Calculated properties

Compound & Symmetry & Case & Functional & Result & lab value \\
\hline
KZnSb & P4/nmm & - & GGA-PBEsol & lowest optical-branch frequency at the BZ center (negative for an imaginary mode) 32.21 1/cm; mean linear thermal expansivity at 300 K 24.90 ppm/K; in-plane (⊥ c) coefficient of linear thermal expansion at 300 K 22.22 ppm/K; c-axis coefficient of thermal expansion (CTE) at 300 K 30.26 ppm/K; mode-averaged Grüneisen parameter at T = 300 K 1.303; C_p at 300 K 75.15 J/(mol K) & - \\
cubic perovskite BaNbO₃ & - & external pressure of 15 GPa & GGA-PBEsol & lowest optical-branch frequency at the BZ center (negative for an imaginary mode) 157.4 1/cm; mean linear thermal expansivity at 300 K 4.282 ppm/K; mode-averaged Grüneisen parameter at T = 300 K 1.264; C_p at 300 K 98.55 J/(mol K); S(298.15 K) 100.20 J/(mol K) & - \\
ordered CuIn₀.₅Ga₀.₅O₂ & P2/m, monoclinic & - & GGA-PBEsol & lowest optical-branch frequency at the BZ center (negative for an imaginary mode) 49.04 1/cm; mean linear thermal expansivity at 300 K 5.384 ppm/K; mode-averaged Grüneisen parameter at T = 300 K 0.838; C_p at 300 K 79.84 J/(mol K); S(298.15 K) 92.40 J/(mol K) & - \\
HfSn₂SiO₈ & Cmm2, orthorhombic & - & r²SCAN & lowest optical-branch frequency at the BZ center (negative for an imaginary mode) 104.8 1/cm; mean linear thermal expansivity at 300 K 3.464 ppm/K; mode-averaged Grüneisen parameter at T = 300 K 0.907; C_p at 300 K 213.6 J/(mol K); S(298.15 K) 189.5 J/(mol K) & - \\
B33 ZrAl & - & - & PET-OMAD-S (machine-learned potential) & lowest optical-branch frequency at the BZ center (negative for an imaginary mode) 125.8 1/cm; mean linear thermal expansivity at 300 K 6.791 ppm/K; mode-averaged Grüneisen parameter at T = 300 K 1.057; C_p at 300 K 45.82 J/(mol K); S(298.15 K) 58.02 J/(mol K) & - \\
RuAl₂ & Fddd, orthorhombic & external pressure of 8 GPa & GGA-PBEsol & lowest optical-branch frequency at the BZ center (negative for an imaginary mode) 144.6 1/cm; mean linear thermal expansivity at 300 K 6.553 ppm/K; mode-averaged Grüneisen parameter at T = 300 K 1.585; C_p at 300 K 63.60 J/(mol K); S(298.15 K) 61.14 J/(mol K) & RuAl2 (orthorhombic TiSi2 type, Fddd) at ambient pressure: heat capacity = 62.01 J/(mol K) (ceramic, 300 K, laser flash) \\
MgAs₂ & I4₁22, tetragonal & - & r²SCAN & lowest optical-branch frequency at the BZ center (negative for an imaginary mode) 84.79 1/cm; mean linear thermal expansivity at 300 K 6.430 ppm/K; mode-averaged Grüneisen parameter at T = 300 K 0.514; C_p at 300 K 69.78 J/(mol K); S(298.15 K) 98.82 J/(mol K) & - \\
t-ZrO₂ & - & - & PET-OMAD-S (machine-learned potential) & lowest optical-branch frequency at the BZ center (negative for an imaginary mode) 119.5 1/cm; mean linear thermal expansivity at 300 K 10.38 ppm/K; in-plane (⊥ c) coefficient of linear thermal expansion at 300 K 8.654 ppm/K; c-axis coefficient of thermal expansion (CTE) at 300 K 13.82 ppm/K; mode-averaged Grüneisen parameter at T = 300 K 1.932; C_p at 300 K 58.29 J/(mol K) & linear thermal expansion coefficient = 10 10⁻⁶/K (tetragonal, ceramic, yttria-stabilised (Y-TZP)), linear thermal expansion coefficient = 10 10⁻⁶/K (tetragonal (Y-TZP), ceramic, yttria-stabilised), linear thermal expansion coefficient = 11.4 10⁻⁶/K (tetragonal, along c, yttria-stabilised), heat capacity = 51.6 J/(mol K) (tetragonal, ceramic, 298 K) \\
MgScPtRh & F-43m & - & GGA-PBEsol & lowest optical-branch frequency at the BZ center (negative for an imaginary mode) 134.8 1/cm; mean linear thermal expansivity at 300 K 10.88 ppm/K; mode-averaged Grüneisen parameter at T = 300 K 1.932; C_p at 300 K 95.20 J/(mol K); S(298.15 K) 127.60 J/(mol K) & - \\
hcp Ca & P63/mmc & - & r²SCAN & lowest optical-branch frequency at the BZ center (negative for an imaginary mode) 70.49 1/cm; mean linear thermal expansivity at 300 K 17.95 ppm/K; in-plane (⊥ c) coefficient of linear thermal expansion at 300 K 18.34 ppm/K; c-axis coefficient of thermal expansion (CTE) at 300 K 17.19 ppm/K; mode-averaged Grüneisen parameter at T = 300 K 0.992; C_p at 300 K 25.54 J/(mol K) & Ca (Fm-3m): linear thermal expansion coefficient = 22 10⁻⁶/K (below 300 C), heat capacity = 25.94 J/(mol K) (300 K); Ca (fcc, Fm-3m): linear thermal expansion coefficient = 22 10⁻⁶/K (298 K), Grüneisen parameter = 1.14; Ca (α, Fm-3m): linear thermal expansion coefficient = 22.3 10⁻⁶/K (293 to 573 K) \\
HfRuIrGa & F-43m, cubic & - & r²SCAN & lowest optical-branch frequency at the BZ center (negative for an imaginary mode) 169.2 1/cm; mean linear thermal expansivity at 300 K 7.036 ppm/K; mode-averaged Grüneisen parameter at T = 300 K 1.916; C_p at 300 K 95.92 J/(mol K); S(298.15 K) 131.88 J/(mol K) & - \\
ZrSiC2 & P63mc & - & r²SCAN & lowest optical-branch frequency at the BZ center (negative for an imaginary mode) 48.82 1/cm; mean linear thermal expansivity at 300 K 3.154 ppm/K; in-plane (⊥ c) coefficient of linear thermal expansion at 300 K 5.675 ppm/K; c-axis coefficient of thermal expansion (CTE) at 300 K -1.888 ppm/K; mode-averaged Grüneisen parameter at T = 300 K 0.738; C_p at 300 K 68.40 J/(mol K) & - \\
TiAuIn & F-43m & - & r²SCAN & lowest optical-branch frequency at the BZ center (negative for an imaginary mode) 165.4 1/cm; mean linear thermal expansivity at 300 K 8.947 ppm/K; mode-averaged Grüneisen parameter at T = 300 K 1.674; C_p at 300 K 72.12 J/(mol K); S(298.15 K) 107.55 J/(mol K) & - \\
PtPd₂In & P4/mmm, tetragonal & - & GGA-PBEsol & lowest optical-branch frequency at the BZ center (negative for an imaginary mode) 111.3 1/cm; mean linear thermal expansivity at 300 K 11.30 ppm/K; mode-averaged Grüneisen parameter at T = 300 K 2.496; C_p at 300 K 100.92 J/(mol K); S(298.15 K) 157.92 J/(mol K) & - \\
Pd2P & Fm-3m & - & GGA-PBEsol & lowest optical-branch frequency at the BZ center (negative for an imaginary mode) 164.0 1/cm; mean linear thermal expansivity at 300 K 11.65 ppm/K; mode-averaged Grüneisen parameter at T = 300 K 2.430; C_p at 300 K 73.23 J/(mol K); S(298.15 K) 104.37 J/(mol K) & - \\
RbAuS & Cmcm, orthorhombic & - & GGA-PBEsol & lowest optical-branch frequency at the BZ center (negative for an imaginary mode) 31.47 1/cm; mean linear thermal expansivity at 300 K 38.73 ppm/K; mode-averaged Grüneisen parameter at T = 300 K 1.274; C_p at 300 K 74.22 J/(mol K); S(298.15 K) 141.09 J/(mol K) & - \\
In₂SSe₂ & Imm2, orthorhombic & - & r²SCAN & lowest optical-branch frequency at the BZ center (negative for an imaginary mode) 55.60 1/cm; mean linear thermal expansivity at 300 K 10.18 ppm/K; mode-averaged Grüneisen parameter at T = 300 K 0.520; C_p at 300 K 118.40 J/(mol K); S(298.15 K) 196.60 J/(mol K) & - \\
ScSi & Pnma, orthorhombic & - & GGA-PBEsol & lowest optical-branch frequency at the BZ center (negative for an imaginary mode) 147.9 1/cm; mean linear thermal expansivity at 300 K 8.940 ppm/K; mode-averaged Grüneisen parameter at T = 300 K 1.395; C_p at 300 K 44.84 J/(mol K); S(298.15 K) 45.98 J/(mol K) & ScSi (Cmcm): linear thermal expansion coefficient = 9.4 10⁻⁶/K (293 to 853 K) \\
Sc₅AlN₆ & P-3m1, trigonal & - & PET-OMAD-S (machine-learned potential) & lowest optical-branch frequency at the BZ center (negative for an imaginary mode) 108.7 1/cm; mean linear thermal expansivity at 300 K 9.292 ppm/K; mode-averaged Grüneisen parameter at T = 300 K 1.944; C_p at 300 K 227.5 J/(mol K); S(298.15 K) 186.4 J/(mol K) & - \\
NiAs-type RhBi & - & - & GGA-PBEsol & lowest optical-branch frequency at the BZ center (negative for an imaginary mode) 102.6 1/cm; mean linear thermal expansivity at 300 K 10.72 ppm/K; in-plane (⊥ c) coefficient of linear thermal expansion at 300 K 12.10 ppm/K; c-axis coefficient of thermal expansion (CTE) at 300 K 7.961 ppm/K; mode-averaged Grüneisen parameter at T = 300 K 2.136; C_p at 300 K 50.40 J/(mol K) & - \\
SnSi₂ & I-4m2, tetragonal & - & r²SCAN & lowest optical-branch frequency at the BZ center (negative for an imaginary mode) 69.81 1/cm; mean linear thermal expansivity at 300 K 4.143 ppm/K; mode-averaged Grüneisen parameter at T = 300 K 0.622; C_p at 300 K 64.95 J/(mol K); S(298.15 K) 79.50 J/(mol K) & - \\
Ti₂N₂O & Cmc2₁, orthorhombic & - & PET-OMAD-S (machine-learned potential) & lowest optical-branch frequency at the BZ center (negative for an imaginary mode) 125.0 1/cm; mean linear thermal expansivity at 300 K -4.587 ppm/K; mode-averaged Grüneisen parameter at T = 300 K -0.707; C_p at 300 K 89.40 J/(mol K); S(298.15 K) 89.95 J/(mol K) & - \\
fluorite CaF₂ & - & starting from the Immm structure & r²SCAN & lowest optical-branch frequency at the BZ center (negative for an imaginary mode) 272.7 1/cm; mean linear thermal expansivity at 300 K 16.42 ppm/K; mode-averaged Grüneisen parameter at T = 300 K 1.683; C_p at 300 K 66.63 J/(mol K); S(298.15 K) 66.51 J/(mol K) & linear thermal expansion coefficient = 19 10⁻⁶/K (approximate), Grüneisen parameter = 1.74 (from thermal expansion, bulk modulus and specific heat, thermoelastic data), heat capacity = 66.64 J/(mol K) (273 K), standard entropy = 16.4 cal/(mol K) (fluorite, 298 K) \\
NbMo₃ & P4/mmm, tetragonal & - & PET-OMAD-S (machine-learned potential) & lowest optical-branch frequency at the BZ center (negative for an imaginary mode) 164.2 1/cm; mean linear thermal expansivity at 300 K 5.426 ppm/K; in-plane (⊥ c) coefficient of linear thermal expansion at 300 K 5.460 ppm/K; c-axis coefficient of thermal expansion (CTE) at 300 K 5.357 ppm/K; mode-averaged Grüneisen parameter at T = 300 K 1.552; C_p at 300 K 93.60 J/(mol K) & - \\
BeSnP₂ & I-42d, tetragonal & - & PET-OMAD-S (machine-learned potential) & lowest optical-branch frequency at the BZ center (negative for an imaginary mode) 95.59 1/cm; mean linear thermal expansivity at 300 K 3.800 ppm/K; mode-averaged Grüneisen parameter at T = 300 K 0.498; C_p at 300 K 81.80 J/(mol K); S(298.15 K) 94.00 J/(mol K) & - \\
TiRuNiAl & P4mm, tetragonal & - & r²SCAN & lowest optical-branch frequency at the BZ center (negative for an imaginary mode) 173.1 1/cm; mean linear thermal expansivity at 300 K 8.139 ppm/K; in-plane (⊥ c) coefficient of linear thermal expansion at 300 K 6.568 ppm/K; c-axis coefficient of thermal expansion (CTE) at 300 K 11.28 ppm/K; mode-averaged Grüneisen parameter at T = 300 K 1.720; C_p at 300 K 92.04 J/(mol K) & - \\
BeTe & P4₂/mnm, tetragonal & - & PET-OMAD-S (machine-learned potential) & lowest optical-branch frequency at the BZ center (negative for an imaginary mode) 27.58 1/cm; mean linear thermal expansivity at 300 K 5.311 ppm/K; mode-averaged Grüneisen parameter at T = 300 K 0.567; C_p at 300 K 41.58 J/(mol K); S(298.15 K) 54.60 J/(mol K) & BeTe (zinc blende, F-43m): linear thermal expansion coefficient = 7.66 10⁻⁶/K (300 K) \\
Nb2CrCu & Fm-3m & - & GGA-PBEsol & lowest optical-branch frequency at the BZ center (negative for an imaginary mode) 176.3 1/cm; mean linear thermal expansivity at 300 K 7.556 ppm/K; mode-averaged Grüneisen parameter at T = 300 K 1.683; C_p at 300 K 97.36 J/(mol K); S(298.15 K) 133.48 J/(mol K) & - \\
GeSi7 & Amm2 & - & r²SCAN & lowest optical-branch frequency at the BZ center (negative for an imaginary mode) 93.78 1/cm; mean linear thermal expansivity at 300 K 3.113 ppm/K; mode-averaged Grüneisen parameter at T = 300 K 0.538; C_p at 300 K 161.52 J/(mol K); S(298.15 K) 160.56 J/(mol K) & - \\
PtCu & Pmmn, orthorhombic & - & GGA-PBEsol & lowest optical-branch frequency at the BZ center (negative for an imaginary mode) 95.94 1/cm; mean linear thermal expansivity at 300 K 10.25 ppm/K; mode-averaged Grüneisen parameter at T = 300 K 2.266; C_p at 300 K 49.80 J/(mol K); S(298.15 K) 73.22 J/(mol K) & - \\
CdAlSbSe & R3m & - & PET-OMAD-S (machine-learned potential) & lowest optical-branch frequency at the BZ center (negative for an imaginary mode) 40.67 1/cm; mean linear thermal expansivity at 300 K 5.144 ppm/K; in-plane (⊥ c) coefficient of linear thermal expansion at 300 K 7.426 ppm/K; c-axis coefficient of thermal expansion (CTE) at 300 K 0.579 ppm/K; mode-averaged Grüneisen parameter at T = 300 K 0.564; C_p at 300 K 93.80 J/(mol K) & - \\
Rb₃TaO₈ & I-42m, tetragonal & - & GGA-PBEsol & lowest optical-branch frequency at the BZ center (negative for an imaginary mode) 31.84 1/cm; mean linear thermal expansivity at 300 K 37.26 ppm/K; mode-averaged Grüneisen parameter at T = 300 K 1.704; C_p at 300 K 254.6 J/(mol K); S(298.15 K) 347.9 J/(mol K) & - \\